First-principles data

* PdRhAs (space group P-62m, No. 189): r²SCAN mass per unit volume 10.59 g/cc, ΔE vs. competing phases 9 meV/atom, cohesive energy Ec 4.62 eV/atom, total DOS at the Fermi energy 0.24 per eV per atom
* Sn2BeBaS6 (space group P1, No. 1): r²SCAN mass per unit volume 3.87 g/cc, ΔE vs. competing phases 44 meV/atom, cohesive energy Ec 4.02 eV/atom
* Cs2GeF6 (space group Fm-3m, No. 225): r²SCAN electronic contribution to the dielectric constant 2.02, min ω_opt(Γ) 64 1/cm, maximum zone-center phonon frequency with LO-TO splitting 618 1/cm
* B2 MnNi (space group Pm-3m, No. 221): PBEsol unit-cell edge length a 2.870 Å, mass per unit volume 7.981 g/cc, mean distance to the closest neighbouring atom 2.486 Å, minimum interatomic distance 2.486 Å [experiment: a = 2.98 Å (diffraction)]
* Ta2ReIr5B (space group P4/nmm): r²SCAN mean atomic volume 14 Å^3/atom
* B3 AlAs, at 4 GPa: PBEsol calculated direct gap Eg,dir 2.259 eV [experiment: AlAs (F-43m) at ambient pressure: smallest direct gap = 3.01 eV (300 K)]
* ordered Mg0.5Cd0.5Se (space group R3m, No. 160): PBEsol mass per unit volume 4.502 g/cc, mean distance to the closest neighbouring atom 2.588 Å, unit-cell edge length a 4.259 Å, lattice parameter c 20.76 Å, Se-site bond length averaged over the 4 nearest neighbours 2.604 Å
* ordered Bi2S0.5Se1.5Te (space group C2/m, No. 12), two-dimensional crystal, 1 layer: PBE+D3(BJ) cleaving energy 0.4 J m-2
* HgZn2SSe2 (space group I-4m2): PBEsol lowest q = 0 optical phonon frequency ν_opt (minus sign if imaginary) 29.95 1/cm, average lattice thermal conductivity at 300 K 1.676 W/(m·K), κph(300 K) perpendicular to the c axis 2.117 W/(m·K), mean κ_lat of the monoisotopic crystal at T = 300 K 1.701 W/(m·K)
* NaN3 (space group R-3m), +0.8% biaxial strain in the (0001) plane: LDA E_strain 0.244 meV/atom, average in-plane normal stress (+ tensile, − compressive) 0.350 GPa
* V6GaAl (space group Pm-3): PBE magnetization M 0.2 Bohr magnetons per atom
* CoLaGe (space group P4/nmm, No. 129), double counting: fixed, kelvin: 600: PBEsol+DMFT at 600 K with a fixed double counting proportion of states on the magnetic ions at the poorer edge of the DMFT band gap, defined as 0 if the gap is absent or set by a broad band 0.0 %